LuBiSe3 [R3m, #160]
functional: r²SCAN+rVV10
volume: 27.7 Å³/atom

ScAlN2 [P3m1]
functional: DFT-LDA
volume: 11.9 Å³/atom

Ga2InP3 [I-4m2, #119]
functional: DFT (PBEsol)
volume: 21.8 Å³/atom

MgCu2 [P6/mmm, #191]
functional: PET-OMat-S (machine-learned potential)
volume: 14.5 Å³/atom
observed: MgCu2 (Fd-3m): volume = 14.42 Å³/atom (diffraction)

WRuIr2O8 [Cmmm], -2% biaxial strain in the (100) plane
functional: r2SCAN meta-GGA
volume: 10.6 Å³/atom

LiGa3Sb2Se2 [P-4m2, #115]
functional: r2SCAN meta-GGA
volume: 26.2 Å³/atom

A15 V3Pt [Pm-3n]
functional: r2SCAN meta-GGA
volume: 13.7 Å³/atom
observed: volume = 13.89 Å³/atom (diffraction)

Li4PbO4 [P-43m, #215]
functional: r2SCAN meta-GGA
volume: 10.7 Å³/atom
observed: Li4PbO4 (Cmcm): volume = 10.99 Å³/atom (diffraction)

CaFeO3 [P21/c]
functional: HSE06 hybrid DFT
volume: 10.6 Å³/atom

Zr2N2S [P-3m1, #164]
functional: DFT (PBEsol)
volume: 14.2 Å³/atom
observed: volume = 14.43 Å³/atom (diffraction)

tetragonal PdO
functional: r2SCAN meta-GGA
volume: 12.5 Å³/atom
observed: volume = 12.23 Å³/atom (diffraction)

rutile ZnF2, biaxially strained by +2% in the (001) plane
functional: PBEsol+D3
volume: 11.7 Å³/atom
observed: unstrained ZnF2 (P42/mnm): volume = 11.55 Å³/atom (diffraction)

Y3Sc3RuTe2 [P-62m]
functional: r2SCAN meta-GGA
volume: 24.6 Å³/atom

AlB2-type TiB2 [P6/mmm, #191]
functional: PET-OMAD-S (machine-learned potential)
volume: 8.4 Å³/atom
observed: volume = 8.55 Å³/atom (diffraction)

CoRuAl2 [P4/mmm, #123], (1,1) superlattice
functional: DFT (PBEsol)
volume: 12.3 Å³/atom

CsBa2LaS4 [Cmmm, #65]
functional: r²SCAN+rVV10
volume: 32.4 Å³/atom

glaserite-type K3LuV2O8
functional: DFT (PBE)
volume: 16.7 Å³/atom
observed: volume = 16.07 Å³/atom (293 K, diffraction)

ordered In0.8Ga0.2As [Cm, #8]
functional: PET-MAD-S 1.6 (machine-learned potential)
volume: 27.3 Å³/atom

MoSi2-type OsAl2, biaxially strained by -0.5% in the (110) plane
functional: DFT-LDA
volume: 13.4 Å³/atom

niccolite (NiAs), 2 GPa
functional: DFT (PBEsol)
volume: 13.7 Å³/atom
observed: NiAs (P63/mmc) at ambient pressure: volume = 14.07 Å³/atom (diffraction)

Sn2ZrTiO6 [Fm-3m, #225]
functional: r2SCAN meta-GGA
volume: 13.1 Å³/atom

CaCoSi [P4/nmm]
functional: r²SCAN+rVV10
volume: 18.8 Å³/atom

Na3Mo2Br9 [Cm, #8]
functional: r²SCAN+U
volume: 31.1 Å³/atom

NaAu2 [Fd-3m]
functional: SevenNet-0 (machine-learned potential)
volume: 21.0 Å³/atom
observed: volume = 20.16 Å³/atom (diffraction)